The first ionization potential is 6.56 eV for Sc, 6.83 eV for Ti, 6.75 eV for V, 6.77 eV for Cr, 7.43 eV for Mn and 7.90 eV for Fe.